Within PET-OMAD-S (machine-learned potential), CuInTe2 (I-42d) is found to have a C44 of 25.79 GPa, a highest Γ-point phonon frequency of the simulation cell of 181.5 cm^-1, a Voigt-Reuss-Hill Poisson ratio ν_VRH of 0.333, a polycrystalline longitudinal elastic wave velocity vl of 3.467 km s⁻¹, a polycrystalline transverse sound velocity of 1.735 km s⁻¹ and a Debye temperature from elastic constants of 187.0 K. Experimentally, it has a Poisson's ratio of 0.313, a longitudinal speed of sound of 3.516 km/s (polycrystal, 295 K, ultrasonic pulse-echo), a transverse speed of sound of 1.85 km/s (at room temperature, by ultrasonic pulse-echo, on a polycrystal) and a Debye temperature of 195 K (calorimetric, specific heat).
Within DFT-r2SCAN, tetragonal Pd2Pt2SeS3 (P-4m2, No. 115) is found to have a volume-normalised absorption cross-section of a small spherical particle in water over 400–700 nm of 9.2 μm²/μm³ and a volume-normalised absorption cross-section of a small spherical particle in water over 700–1350 nm of 1.2 μm²/μm³.
triclinic MgNi3O7 (1 -1 1) (P-1, No. 2) (no spin) was studied in DFT-r2SCAN (remark: may be polar), where its γ_surf equals 1.10 J/m^2.
monoclinic Rb3U2PuTe6 (C2/m, No. 12) was studied in r2SCAN+rVV10, where its first-neighbor distance r(U–Te) equals 3.17 angstrom, its first-neighbor distance r(Pu–Te) equals 3.18 angstrom and its first-neighbor distance r(Rb–Te) equals 3.63 angstrom.
Within r2SCAN+U, orthorhombic BaPr2NiO5 (0 1 0) (Immm, No. 71) (terminated by 2 O over BaPr2NiO, from the bulk band edges) (remark: 4f levels left out) is found to have a conduction band minimum below the vacuum level of 2.80 eV.
Within r2SCAN+SOC, trigonal YSc4InN6 (P3m1, No. 156) is found to have a calculated widest band gap in the vicinity of the Fermi level of 0.772 eV and a calculated E_LUMO − E_HOMO of 0.772 eV.
Ga3Al2N5 (I-4m2) (at 2 GPa) was studied in DFT-r2SCAN (remark: without LO-TO splitting), where its highest Γ-point phonon frequency equals 810 cm^-1.
F on the O site (FO) in orthorhombic BaTiO3 (Amm2, No. 38) (site 4e at 0.5 0.24 0.27, in the growth that favours it most) was studied in r2SCAN with HSE06 band edges (remark: further charges may be stable; By its imaginary polar vibration the perfect crystal would distort at 0 K, and these numbers are for the undistorted form), where its defect formation enthalpy with the Fermi energy at midgap equals -1.48 eV.
Within DFT-r2SCAN, rock-salt TiC (Fm-3m) is found to have a length of lattice vector a of 4.328 angstrom, a ρ_calc of 4.907 g/cm3, a nearest-neighbor distance averaged over all atoms of 2.164 angstrom and a mean nearest-neighbour (NN) distance of carbon for a coordination number of 6 of 2.164 angstrom. Experiment gives it a = 4.31 Å (fcc, 298 K) and a density of 4.938 g/cm³ (NaCl type, X-ray density).
Within DFT-PBEsol, tetragonal Li4SSe (P4/mmm, No. 123) is found to have an orientationally averaged effective hole mass (harmonic average) of 0.659 m_e, a G_Hill of 29.98 GPa, a Young's modulus E in the Hill approximation of 71.36 GPa, a C11 of 78.99 GPa and a C12 of 16.61 GPa.
Within r2SCAN + spin-orbit coupling, mobile electrons in rhombohedral Te (R-3, No. 148) (remark: The undoped crystal's own electrons and holes change the coefficient by 10 μV/K or more up to 10¹⁸ per cm³ at 600 K and up to 10²⁰ at 900 K, and the second set's often at heavier doping and lower temperature too. Those values, of which some even have their sign reversed, hang on the gap, and on giving electrons and holes the same relaxation time. r2SCAN usually makes a gap too narrow. HSE06 gives these bands a gap of 0.77 eV) is found to have a thermopower at 600 K for a doping level of 1e+18 cm⁻³ of -320 μV K⁻¹, a thermopower at 600 K for a doping level of 1e+19 cm⁻³ of -456 μV K⁻¹, a thermopower at 600 K for a doping level of 1e+20 cm⁻³ of -276 μV K⁻¹ and a thermopower at 600 K for a doping level of 1e+21 cm⁻³ of -123 μV K⁻¹.
Within DFT-r2SCAN, Co2Zn (I4/mmm) is found to have a ρλ figure of merit along the worst transport axis of 10.6 ×10⁻¹⁶ Ω m² and a current spin polarization of 74 %.
Within DFT-r2SCAN, MnRuPtAl (F-43m) is found to have a shear modulus of 107 GPa, a Young's modulus (Y) of 274 GPa, a transverse contraction ratio of 0.28, a ρ_calc of 11.3 g/cm3, a K of 206 GPa and a universal elastic anisotropy index of 0.27.
Within DFT-HSE06, orthorhombic C4N2S2BrCl (Pnma, No. 62) is found to have a calculated band gap of 2.36 eV.
A nanosheet of trigonal Mg2Al2Se5 (P-3m1, No. 164) (2 layers) was studied in DFT-r2SCAN, where its conduction band minimum below the vacuum level equals 3.21 eV.
Within DFT-PBEsol, tetragonal Gd3ZrO (P-4m2, No. 115) (-4.5% uniaxial strain along [001]) is found to have an average volume per atom of 21.8 Å3/atom.
Within r2SCAN+U, ErNi2ScO5 (Pmc21) is found to have a ρ_calc of 5.98 g/cm3 and an energy relative to competing phases of 310 meV per atom.
Interstitial H (H_i) in monoclinic CaV2O6 (C2/m, No. 12) (in the growth that favours it most) was studied in r2SCAN with HSE06 band edges, where its energy of formation for net charge +1 with the electron chemical potential at the VBM equals -2.55 eV and its energy of formation for net charge 0 with the electron chemical potential at the VBM equals 0.43 eV.
Mg2CoSn (P63/mmc) was studied in N12, where its density of states N(E) averaged over approximately EF ± 0.2 eV equals 0.556 states/eV per atom.
Within r2SCAN with HSE06 band edges, the Zr3Si2/Si (111) contact, with segregated S (remark: this method failed its lab check) is found to have an n-type SBH of 0.33 eV and a p-type SBH of 0.78 eV.
cubic RuPtZnAl (F-43m, No. 216) was studied in r2SCAN+SOC, where its average volume per atom equals 13.6 Å3/atom.
a Rh2P (111) [Fm-3m]/NiSi2 (111) [Fm-3m] stack was studied in r2SCAN+rVV10, where its work per unit area to separate the interface into two free surfaces equals 3.15 J/m^2, its minimum distance across the interface d_min equals 2.54 angstrom and its CPD equals 0.01 eV.
H on the O site (HO) in amorphous HfSiO4 (mean over sites) was studied in DFT-HSE06 (remark: this method failed its lab check; a learned potential made the glass), where its ε(+1/0) − Ev equals 4.67 eV, its Ec − ε(+1/0) equals 1.27 eV, its ε(0/-1) − Ev equals 4.44 eV, its Ec − ε(0/-1) equals 1.50 eV, its ε(+1/-1) − Ev equals 4.55 eV and its Ec − ε(+1/-1) equals 1.38 eV.
Within r2SCAN+rVV10, a Sn (100) coating on rutile-type TiO2 (101) (remark: this method failed a lab check: a work of adhesion's change between two substrates) is found to have a reversible work per unit area to separate the interface into two free surfaces of 0.49 J/m^2, a work of adhesion Wad (at most 2γ_metal) of 0.49 J/m^2 and a contact angle θ of 100 deg.